Laboratory data

compound, source, unit cell volume [Å³]
"YAlO3 (P63/mmc, 10 atoms per cell, diffraction)", lab-measured, 123.4
"NiH12Cl2O12 (Pa-3, Z = 4, diffraction)", lab-measured, 1098